First-principles data

Compound & Symmetry & Theory & Result & observed \\
\hline
C$_8$H$_9$BCuF$_6$N$_4$ & P4/nbm & hybrid DFT (HSE06) & magnitude of the largest Cu magnetic moment within atomic spheres 0.73 Bohr magnetons & - \\
Sr$_2$FeCrO$_6$ & P1 & hybrid DFT (HSE06) & magnitude of the largest Fe magnetic moment within atomic spheres 3.90 Bohr magnetons; magnitude of the largest Cr magnetic moment within atomic spheres 0.91 Bohr magnetons; magnitude of the largest O magnetic moment within atomic spheres 0.16 Bohr magnetons & - \\
CdMn(CO$_3$)$_2$ & R$\bar{3}$ & hybrid DFT (HSE06) & magnitude of the largest Mn magnetic moment within atomic spheres 4.31 Bohr magnetons & - \\
CaCuMg$_{14}$O$_{16}$ & P4/mmm & hybrid DFT (HSE06) & magnitude of the largest Cu magnetic moment within atomic spheres 0.77 Bohr magnetons & - \\
Fe$_7$Sb$_{10}$O$_{18}$Br$_8$ & P$\bar{1}$ & hybrid DFT (HSE06) & magnitude of the largest Fe magnetic moment within atomic spheres 3.44 Bohr magnetons & - \\
8H hexagonal perovskite Ba$_2$CrTaO$_6$ & - & hybrid DFT (HSE06) & magnitude of the largest Cr magnetic moment within atomic spheres 2.39 Bohr magnetons & - \\
La$_4$Sn$_2$Si & C2/m & hybrid DFT (HSE06) & magnitude of the largest La magnetic moment within atomic spheres 0.12 Bohr magnetons & - \\
Ag3CrO6 & Cmc21 & hybrid DFT (HSE06) & magnitude of the largest Ag magnetic moment within atomic spheres 0.28 Bohr magnetons; magnitude of the largest Cr magnetic moment within atomic spheres 0.18 Bohr magnetons; magnitude of the largest O magnetic moment within atomic spheres 0.12 Bohr magnetons & - \\
Rb$_3$ZnMn$_2$F$_9$ & P$\bar{3}$m1 & hybrid DFT (HSE06) & magnitude of the largest Mn magnetic moment within atomic spheres 4.27 Bohr magnetons & - \\
CoAs2O6 & P-31m & hybrid DFT (HSE06) & magnitude of the largest Co magnetic moment within atomic spheres 2.69 Bohr magnetons & ordered moment 2.66 μB (for Co, low-temperature neutron powder diffraction) \\
RhRuO4 & Cmmm & hybrid DFT (HSE06) & magnitude of the largest Ru magnetic moment within atomic spheres 0.54 Bohr magnetons & - \\
Magnéli phase V$_9$O$_{17}$ & - & hybrid DFT (HSE06) & magnitude of the largest V magnetic moment within atomic spheres 1.42 Bohr magnetons & - \\
MnNb3(PO4)6 & P1 & hybrid DFT (HSE06) & magnitude of the largest Mn magnetic moment within atomic spheres 3.33 Bohr magnetons & - \\
NaScVCl$_6$ & P$\bar{3}$1c & hybrid DFT (HSE06) & magnitude of the largest V magnetic moment within atomic spheres 2.50 Bohr magnetons & - \\
AgBrCl & Cm & hybrid DFT (HSE06) & magnitude of the largest Ag magnetic moment within atomic spheres 0.34 Bohr magnetons; magnitude of the largest Br magnetic moment within atomic spheres 0.28 Bohr magnetons; magnitude of the largest Cl magnetic moment within atomic spheres 0.20 Bohr magnetons & - \\
NaVF3 & Pnma & hybrid DFT (HSE06) & magnitude of the largest V magnetic moment within atomic spheres 2.28 Bohr magnetons & - \\
CsGeVCl$_6$ & P312 & hybrid DFT (HSE06) & magnitude of the largest V magnetic moment within atomic spheres 1.76 Bohr magnetons & - \\
AgBiFe$_2$O$_6$(O$_2$) & P1 & hybrid DFT (HSE06) & magnitude of the largest Fe magnetic moment within atomic spheres 3.86 Bohr magnetons; magnitude of the largest O magnetic moment within atomic spheres 0.35 Bohr magnetons & - \\
Co(SO$_4$)$_2$ & P1 & hybrid DFT (HSE06) & magnitude of the largest Co magnetic moment within atomic spheres 3.11 Bohr magnetons; magnitude of the largest O magnetic moment within atomic spheres 0.48 Bohr magnetons & - \\
NaBaFeH$_6$ & F$\bar{4}$3m & hybrid DFT (HSE06) & magnitude of the largest Fe magnetic moment within atomic spheres 0.87 Bohr magnetons & - \\
KLiWBr$_6$ & P$\bar{3}$1c & hybrid DFT (HSE06) & magnitude of the largest W magnetic moment within atomic spheres 1.35 Bohr magnetons & - \\
MnC2O4·3H2O & Pcca & hybrid DFT (HSE06) & magnitude of the largest Mn magnetic moment within atomic spheres 4.27 Bohr magnetons & - \\
Bi$_2$MnTiO$_6$ & Pm & hybrid DFT (HSE06) & magnitude of the largest Mn magnetic moment within atomic spheres 4.02 Bohr magnetons & - \\
triclinic KRhH2Cl8 & P-1 & hybrid DFT (HSE06) & magnitude of the largest Rh magnetic moment within atomic spheres 0.96 Bohr magnetons; magnitude of the largest Cl magnetic moment within atomic spheres 0.13 Bohr magnetons & - \\